1. Ag₂CLa₆Rh (P2₁/c): r²SCAN mean Bader basin volume (La) 27.6 Å³, mean Bader basin volume (Rh) 30.6 Å³, mean Bader basin volume (Ag) 38.5 Å³, mean Bader basin volume (C) 19.0 Å³
2. CaZn2Ga (Amm2): r²SCAN field gradient Vzz (Ga) -2.66 ×10²¹ V/m², field gradient's asymmetry (Ga) 0.26, quadrupole coupling size (Ga) 11.0 MHz, highest NQR line (Ga) 5.55 MHz
3. Ca₂Nb₂O₇ (Pna2₁): a learned potential, harmonic, on a structure that the potential relaxed and DFT didn't lowest optical phonon at Γ (negative if imaginary) by a learned potential 48 cm⁻¹, highest phonon at Γ without the LO shift by a learned potential 948 cm⁻¹, lowest phonon among the waves that double the cell (negative if imaginary) by a learned potential 47 cm⁻¹, most imaginary phonon (negative, or 0 if there is none) by a learned potential 0 cm⁻¹, top of the phonon spectrum by a learned potential 956 cm⁻¹, mean phonon frequency by a learned potential 347 cm⁻¹
4. AuScSnS3 (Cmcm): r²SCAN electron density of states mass 1.8 m_e, effective density of conduction states at 300 K 5.9e+19 per cm³, distance to the next conduction band 0.00 eV, hole mass 0.42 m_e, hole density of states mass 0.75 m_e, effective density of valence states at 300 K 1.6e+19 per cm³
5. IrO₈Ru₃ (Immm), Si at infinite dilution: r²SCAN (remark: it replaces Ir; with a chemical potential of -0.73 eV for the replaced atom) heat of solution from its element -5.51 eV
6. PdSbSnSr (Cmcm): r2SCAN+rVV10 reflectance (450 nm) 45 %, reflectance (550 nm) 54 %, reflectance (633 nm) 56 %, reflectance (650 nm) 56 %
7. F₆In₃Sc (Fmmm): r²SCAN field gradient Vzz (Sc) -0.96 ×10²¹ V/m², field gradient's asymmetry (Sc) 0.83, quadrupole coupling size (Sc) 5.12 MHz, highest NQR line (Sc) 1.02 MHz
8. Pt5CuAg2 (I4/mmm): r²SCAN bulk modulus 199 GPa
9. ordered Mg₀.₅Zn₀.₅Te (P3m1), electron carriers: HSE06 + SOC highest power factor over relaxation time (with a coefficient of at least 100 microvolt per K, 600 K) 4.4 ×10¹⁰ W/(m K² s), highest power factor over relaxation time (with a coefficient of at least 100 microvolt per K, 900 K) 10 ×10¹⁰ W/(m K² s)
10. GaIrNb (P6̄2m): r²SCAN quadrupole coupling size (Ga) 27.9 MHz, highest NQR line (Ga) 14.1 MHz
11. C₂H₈CdI₂N₄Se₂ (P2₁/c): SevenNet-l3i5+D3(BJ) (machine-learned potential) energy of formation -0.34 eV/atom
12. Sr12Ga6Sn (Im-3): r²SCAN volume 36.6 Å³/atom
13. HfOSTi (P6₃mc): PBEsol lowest optical phonon at the zone centre (negative if imaginary) 73.31 cm⁻¹
14. ErLi₂PmSe₄ (P2/m): r²SCAN energy of formation -1.94 eV/atom
15. La3Ni2Ga4 (C2/m): r²SCAN reflectance (450 nm) 51 %, reflectance (550 nm) 53 %, reflectance (633 nm) 55 %, reflectance (650 nm) 55 %
16. Mg₃N₄SrTi (Cm), at 300 K: r²SCAN median free path (heat carriers) 20 nm, median speed (heat carriers) 3.3 km/s, median lifetime (heat carriers) 6.7 ps
17. Si2BAs (I-42d), at 300 K: r²SCAN frequency below which heat is carried in 100 nm grains (50%) 129 cm-1, frequency below which heat is carried in 100 nm grains (90%) 271 cm-1
18. Ga₃Ni₅Si₂ (Cmcm): r²SCAN reflectance (450 nm) 42 %, reflectance (550 nm) 45 %, reflectance (633 nm) 48 %, reflectance (650 nm) 50 %
19. AgCo₄W₃ (P3m1): PBEsol+DMFT largest lasting moment of a d shell in the paramagnet 1.038 μB, largest instantaneous moment of a d shell 1.694 μB, mass enhancement of the quasiparticles 2.016
20. rutile IrO₂ (101) on rhombohedral MgB₉N (101̄1): r2SCAN+rVV10 with HSE06 band edges (remark: this method failed a lab check: a barrier's change between two metals on one substrate) electron barrier 1.48 eV, hole barrier 0.873 eV
21. CoO₅PZn (P1̄): r2SCAN+U shifted to the HSE06 gap refractive index at long wavelengths 2.04, electronic permittivity 4.16, refractive index at 589 nm 2.21, birefringence at long wavelengths 0.415, birefringence at 589 nm 0.662, onset of direct absorption at 1 per μm 2.75 eV
22. La₄O₁₃Si₃Sr (P6₃): r²SCAN (remark: without LO-TO splitting) top optical phonon 1003 cm-1
23. Al₃Si₂Zr₂ (C2/m): r²SCAN colour CIELAB (L*) 77, colour CIELAB (a*) 1, colour CIELAB (b*) -1, colour CIELAB (C*) 1
24. CrFP₂ (Cmcm): r²SCAN largest spin moment within a sphere 3.12 μB, best other order less best altermagnet -94 meV per magnetic atom
25. KLiFe2Br8 (P-3): r2SCAN+U+rVV10 electron mass (in the ab plane) 18 m_e, electron mass (along c) 48 m_e
26. Sc2CrMn3 (P63/mmc): r²SCAN mean Bader basin volume (Sc) 12.4 Å³, mean Bader basin volume (Cr) 19.6 Å³, mean Bader basin volume (Mn) 19.8 Å³
27. Al₃NiZr (P2₁/m): r²SCAN resistivity times mean free path along worst axis 33.2 ×10⁻¹⁶ Ω m²
28. CdPb4Se5 (I4/mmm): HSE12s calculated smallest direct gap 1.008 eV, hole mass (harmonic mean over directions) 0.214 m_e
29. 2H-AsIn: r²SCAN lowest optical phonon at the zone centre (negative if imaginary) 41.89 cm⁻¹, mean lattice thermal conductivity at 300 K 25.57 W/(m K), lattice thermal conductivity across the c axis at 300 K 25.00 W/(m K), lattice thermal conductivity along the c axis at 300 K 26.71 W/(m K), mean lattice thermal conductivity at 300 K with a single isotope of each element 25.62 W/(m K); vs lab value: AsIn (P63mc): thermal conductivity = 14 W/(m K) (nanostructure, 70 nm, along c, 295 K, 3-omega on suspended single nanowires)
30. aluminum contact on germanium, Al(001)/Ge(001), with silicon replacing germanium at the interface, 1.55×10¹⁴ per cm²: HSE06 (remark: an idealized interface; the same calculation in r2SCAN failed its lab check) segregation energy (from the interior of Ge) 0.02 eV, shift of the electron barrier (doped less clean) 0.00 eV
31. EuLi₂O₄Si (P3₁21): r²SCAN net moment 0.88 μB/atom
32. ZnPdScO4 (C2/c): HSE06 sizes of the largest moments within atomic spheres (Pd) 0.56 μB, sizes of the largest moments within atomic spheres (O) 0.16 μB